lead germanide (PbGe$_2$) [Cm, monoclinic] by GGA-PBEsol → mean atomic volume 28 Å³/atom
ordered CdSe$_{0.2}$S$_{0.8}$ [R3m, rhombohedral] by HSE06+SOC → intrinsic Seebeck coefficient at 900 K -667 μV K⁻¹
Na$_2$SrMgP$_2$O$_8$ [C2/c, monoclinic] by r²SCAN → pressure coefficient of the band gap dE_g/dP 74.5 meV/GPa, calculated change in band gap per unit volumetric strain -6.62 eV, calculated dE_g^dir/d ln V -6.49 eV, bulk modulus −V(∂P/∂V) 88.8 GPa
hexagonal cadmium telluride, under biaxial strain of -0.75% in the (11$\bar{2}$0) plane by r²SCAN → mean atomic volume 35 Å³/atom [observed: unstrained CdTe (F-43m): volume = 34.01 Å³/atom (diffraction)]
intermetallic Y$_4$IrPd$_2$ [R$\bar{3}$m, rhombohedral] by r²SCAN → reflectance at 450 nm 42 %, reflectance at 550 nm 46 %, reflectance at 633 nm 52 %, reflectance at 650 nm 53 %
arsenopyrite-type rhodium diantimonide, Sb-121 Moessbauer spectrometry by r²SCAN → average isomer shift relative to InSb -0.29 mm/s
SmO$_2$H$_2$Cl [Pnma, orthorhombic] by r²SCAN → Pugh's ratio B/G 1.85, v$_l$ 4.30 km/s, transverse sound velocity 2.41 km/s, Debye sound velocity v$_D$ 2.68 km/s, characteristic Debye temperature Θ 345 K, theoretical minimum κ$_L$ 0.95 W/(m·K)
Cd(0001)/BP(110) stack by r2SCAN+rVV10 (remark: this method failed its lab check) → work of interfacial separation per unit area 0.94 J m⁻², min(W$_{sep}$, 2γ_metal) 0.92 J m⁻², Young–Dupré contact angle 0 deg
intermetallic MgAu$_8$ [I4/mmm, tetragonal] by r²SCAN → Re(ε) at 633 nm -13, ε$_2$ at 633 nm 3.9
cesium lithium manganese bromide (Cs$_3$LiMn$_2$Br$_9$) [P$\bar{3}$m1, trigonal] by HSE → calculated energy gap for one spin direction 4.41 eV
magnesium iridium oxide (MgIrO$_4$) [P2/c, monoclinic], (120)-oriented surface by r²SCAN → surface formation energy 1.1 J m⁻²
intermetallic Sc$_5$Rh$_3$ [P6$_3$/mcm, hexagonal] by r²SCAN → rhodium electric field gradient (V$_{zz}$) -10.1 ×10²¹ V/m², EFG asymmetry parameter η at the Rh site 0.45
Cu$_5$GeP [P4/mmm, tetragonal] by r²SCAN → orbital-resolved DOS at E$_F$ for Cu 3d (eV⁻¹ per Cu atom) 0.12, orbital-resolved DOS at E$_F$ for Ge 4s (eV⁻¹ per Ge atom) 0.075, orbital-resolved DOS at E$_F$ for Ge 4p (eV⁻¹ per Ge atom) 0.46, orbital-resolved DOS at E$_F$ for P 3p (eV⁻¹ per P atom) 0.40
raspite (PbWO4) [P21/c] by r²SCAN → energy above the hull (EAH) 0.0 meV per atom, cohesion energy 5.77 eV per atom, ρ$_{calc}$ 8.31 g/cm^3, E$_{form}$ (SOC) -2.013 eV per atom [observed: density = 8.517 g/cm³ (raspite, calculated from X-ray cell); PbWO4 (I41/a): formation enthalpy = -1121 kJ/mol (298 K)]
KNiSe$_2$O$_8$ [P$\bar{1}$, triclinic] by r2SCAN+U → ΔH$_f$ -1.0 eV per atom
intermetallic ScAg$_2$Au [Pmmn, orthorhombic] by r²SCAN → scandium electric field gradient (V$_{zz}$) 1.05 ×10²¹ V/m², EFG asymmetry parameter η at the Sc site 0.74, size of the Sc NMR quadrupolar coupling C$_Q$ 5.60 MHz, highest NQR transition frequency for Sc 1.13 MHz, silver electric field gradient (V$_{zz}$) 0.86 ×10²¹ V/m²
intermetallic Fe$_3$Pt$_2$PdNi$_6$ [Pmm2, orthorhombic], external pressure of 5 GPa by GGA-PBEsol → maximum first-shell Pt–neighbour separation r$_{max}$ 2.653 Å, dilatation ΔV/V -2.082 %
gold tin antimonide (Au$_6$SnSb) [Fm$\bar{3}$m, cubic] by GGA-PBEsol → incompressibility 131 GPa
intermetallic EuPt$_2$(100) [Fd$\bar{3}$m, cubic], terminated by a half-occupied layer of Eu over 2 Pt by r²SCAN → WF 3.2 eV
HoNi4P2 [#136] by r²SCAN → mean atomic volume 13 Å³/atom
intermetallic Ca$_2$NiRhZn [Imm2, orthorhombic] by r²SCAN → size of the Ni NMR quadrupolar coupling C$_Q$ 17.2 MHz, highest NQR transition frequency for Ni 8.76 MHz, rhodium electric field gradient (V$_{zz}$) -9.40 ×10²¹ V/m², EFG asymmetry parameter η at the Rh site 0.52, zinc electric field gradient (V$_{zz}$) 7.67 ×10²¹ V/m², EFG asymmetry parameter η at the Zn site 0.61
HfIrAl2 [Cmcm], (010) surface, 4.8 Å film by r²SCAN → mean distance to the closest neighbouring atom 2.620 Å, slab thickness between the outermost nuclei 2.640 Å, shortest nearest-neighbor distance 2.568 Å
ordered ZnSe$_{0.75}$S$_{0.25}$ [R3m, rhombohedral], N$_{S}$ defect by r2SCAN with HSE06 band edges → charge-state transition level (1-/0) referenced to the VBM 0.11 eV, charge-state transition level (1-/0) under the CBM 2.36 eV
strontium rhodium palladium antimonide (Sr$_2$Rh$_4$PdSb$_3$) [P$\bar{4}$m2, tetragonal] by r²SCAN → stiffness coefficient c$_{11}$ 142 GPa, stiffness coefficient c$_{12}$ 71.6 GPa, stiffness coefficient c$_{13}$ 107 GPa, stiffness coefficient c$_{33}$ 154 GPa, stiffness coefficient c$_{44}$ 39.5 GPa, stiffness coefficient c$_{66}$ 29.5 GPa
cobalt tantalum selenide (Co$_2$Ta$_4$Se$_{13}$) [C2/m, monoclinic] by r2SCAN+rVV10 → cobalt electric field gradient (V$_{zz}$) -5.60 ×10²¹ V/m², EFG asymmetry parameter η at the Co site 0.32, size of the Co NMR quadrupolar coupling C$_Q$ 56.8 MHz, highest NQR transition frequency for Co 12.0 MHz
ordered In$_{0.25}$Ga$_{0.75}$N [P3m1, trigonal] by r²SCAN → highest polar LO phonon frequency 735 cm^-1
Y7LuC3N [R3m], at 4.5 GPa by BEEF-vdW → average DOS within approximately ±0.4 eV of the Fermi level 0.761 states/eV per atom
Pb2GaSbS5 [Cmc21] by r²SCAN → size of the Sb NMR quadrupolar coupling C$_Q$ 218 MHz, highest NQR transition frequency for Sb 65.3 MHz
strontium zirconium oxide (Sr$_2$Zr$_3$O$_8$) [C2/m, monoclinic], Li$_{Sr}$ defect by r2SCAN with HSE06 band edges (remark: further charges may be stable) → emission FWHM at 300 K for electron capture in charge state 0 0.73 eV
monoclinic ZrS$_3$(001) grown on cubic In$_2$O$_3$(110) by r2SCAN+rVV10 with HSE06 band edges → VBO (ZrS$_3$ relative to In$_2$O$_3$) -0.215 eV, CBO (ZrS$_3$ relative to In$_2$O$_3$) -0.851 eV
calcium beryllium nitride (CaBe$_2$N$_2$) [I4/mcm, tetragonal] by r²SCAN → highest polar LO phonon frequency 1152 cm^-1
Sr3SSe2 [Immm], (010) surface, 9.2 Å film by WC → surface EA 1.7 eV